Ti₂Ta₃CN₄ [P-6m2]
functional: LDA
theoretical band gap: 0.0 eV

CdF2·H2O [Cmc21]
functional: r²SCAN+rVV10
theoretical band gap: 4.0 eV

CuMgFeF6 [P42nm]
functional: r²SCAN+U
theoretical band gap: 0.3 eV

Tl₂Na₃I₅ [R-3m]
functional: HSE06
theoretical band gap: 3.5 eV

Mg₃BN₃ [P4/mmm], (001) in-plane biaxial strain of +2%
functional: HSE06
theoretical band gap: 1.1 eV

AlMgLaLiN₃ [C2/m]
functional: HSE06
theoretical band gap: 2.9 eV

Ge₂Si₂C [Imm2]
functional: r2SCAN
theoretical band gap: 0.0 eV

Y2ZrIn2 [Immm]
functional: TM
theoretical band gap: 0.0 eV

Hf₄CN₃ [P-3m1]
functional: HSE06
theoretical band gap: 0.0 eV

Fe₂SrPN [Cmcm]
functional: HSE06
theoretical band gap: 0.0 eV

RbLuCoO3 [Cmcm]
functional: r²SCAN+U
theoretical band gap: 2.5 eV

PuMg₂Ca₂N₄ [C2/m]
functional: HSE06
theoretical band gap: 1.5 eV

AgIrY₄ [F-43m]
functional: r2SCAN
theoretical band gap: 0.0 eV

Sn₂Pt₂TiZr [Pm]
functional: HSE06
theoretical band gap: 1.3 eV

AuBaBSe₃ [C2/m], under 6 GPa
functional: PBEsol
remark: doubtful: the gap is so narrow that the bands may be crossed or inverted
theoretical band gap: 0.1 eV

ZnCuIrMn [F-43m]
functional: PBEsol+DMFT
remark: not the ground state
theoretical band gap: 0.0 eV

Ba5(BO3)3F [Pnma]
functional: r²SCAN+D3
theoretical band gap: 4.7 eV
experiment: optical gap 5.3 eV (orthorhombic, Sr5(BO3)3F type, single crystal, 300 K, optical absorption)

(010)-oriented Au₂TlRbI₄ surface [I222], 12.8 Å thick film
functional: HSE06
theoretical band gap: 3.5 eV

Mo₄TiHf₁₂Sc₇N₂₄H [P1], NSP calculation
functional: r2SCAN
theoretical band gap: 0.0 eV

(010)-oriented CdMg₂Te₃ surface [Cc], 20.5 Å thick film
functional: HSE06
theoretical band gap: 2.8 eV

In2SbP [P-4m2]
functional: HSE06
theoretical band gap: 0.3 eV

CsKTlGaPb2 [Pmm2], 1 + 1 superlattice
functional: AM05
theoretical band gap: 0.0 eV

AuLa₃SiSe₇ [P6₃]
functional: HSE06
theoretical band gap: 2.2 eV

CoSbF₅ [C2/c]
functional: HSE06
theoretical band gap: 4.7 eV